First-principles data

* Cl4 Lu2 S1 (Pnna): an estimate of Ce³⁺'s light (PBEsol ΔSCF and a learned potential's force constants) est. emission FWHM per band (Ce³⁺ doublet, 300 K) 230 meV